At the r²SCAN+U level, Zn<sub>3</sub>CoAl<sub>8</sub>O<sub>16</sub> (space group P-4m2, No. 115) shows a single-crystal elastic constant C11 of 381 GPa, a single-crystal elastic constant C12 of 88.2 GPa, a single-crystal elastic constant C13 of 167 GPa, a single-crystal elastic constant C33 of 303 GPa, a single-crystal elastic constant C44 of 147 GPa and a single-crystal elastic constant C66 of 67.6 GPa.
According to r2SCAN, Mg<sub>2</sub>CdZn<sub>2</sub>S<sub>5</sub> (space group I-4m2, No. 119) (T = 300 K) has an intragrain lattice thermal conductivity along a for a grain size of 100 nm of 6.3 W/m·K, an intragranular κ<sub>lat</sub> along the b axis (grain size 100 nm) of 6.3 W/m·K and a c-axis lattice thermal conductivity of a single 100 nm grain of 1.6 W/m·K.
At the r²SCAN with spin–orbit coupling level, Y2Cr2O7 (space group I41/a) shows a magnetization due to electron spin of 0.38 T.
According to r2SCAN, CuTa<sub>2</sub>O<sub>6</sub> (space group P2<sub>1</sub>/c, No. 14) has a bulk modulus B of 193 GPa.
According to SCAN+rVV10, C6H6In2I2Se4 (space group P-1) (at 1 GPa) has a calculated minimum direct band gap of 2.696 eV.
When K4Ge(P2S6)2 (C2/c) is measured, the volume is 25.91 Å³/atom (293 K, diffraction). According to HSE06, K<sub>4</sub>Ge(P<sub>2</sub>S<sub>6</sub>)<sub>2</sub> (space group C2/c, No. 15) has a volume per atom of 28.4 Å^3/atom.
According to r2SCAN, Ni<sub>4</sub>Zn<sub>3</sub>Pb (space group P4/nmm, No. 129) has a volumetric mass density of 9.39 g/cm3, an E<sub>hull</sub> (compound itself excluded from the hull) of 75 meV/atom, a cohesive energy of the solid of 3.35 eV atom⁻¹ and a N(E<sub>F</sub>) of 0.43 per eV per atom.
At the HSE06 level, Nb<sub>2</sub>Rh<sub>2</sub>AlSb (space group I-42d, No. 122) (constrained to the Nb<sub>2</sub>Rh<sub>2</sub>InSb lattice) shows a calculated band gap of 0.80 eV.
According to r2SCAN, Cu<sub>3</sub>VO<sub>6</sub> (space group Cmc2<sub>1</sub>, No. 36) has a separation of the two highest valence bands in the VBM spin channel of 0.16 eV.
At the r2SCAN level, Ti<sub>4</sub>Mn<sub>3</sub>Co (space group Pmmm, No. 47) shows a magnetic moment of 0.39 Bohr magnetons per atom.
According to HSE06, ScTi<sub>3</sub>Bi<sub>2</sub>P<sub>2</sub> (space group P-3m1, No. 164) (P3m1 ordering, 2% unlike pairs) (remark: doubtful: it includes the strain energy of another functional's geometry) has a formation energy from the elements of -0.94 eV atom⁻¹.
According to r²SCAN shifted to the HSE06 gap, Sr<sub>2</sub>SmPaO<sub>6</sub> (space group P2<sub>1</sub>/c, No. 14) has a RI (long-wavelength limit) of 1.90, an ion-clamped dielectric constant of 3.59, a refractive index n (λ = 589 nm) of 1.92, a birefringence in the long-wavelength limit of 0.020, a birefringence Δn at 589 nm of 0.021 and an Abbe coefficient of 46.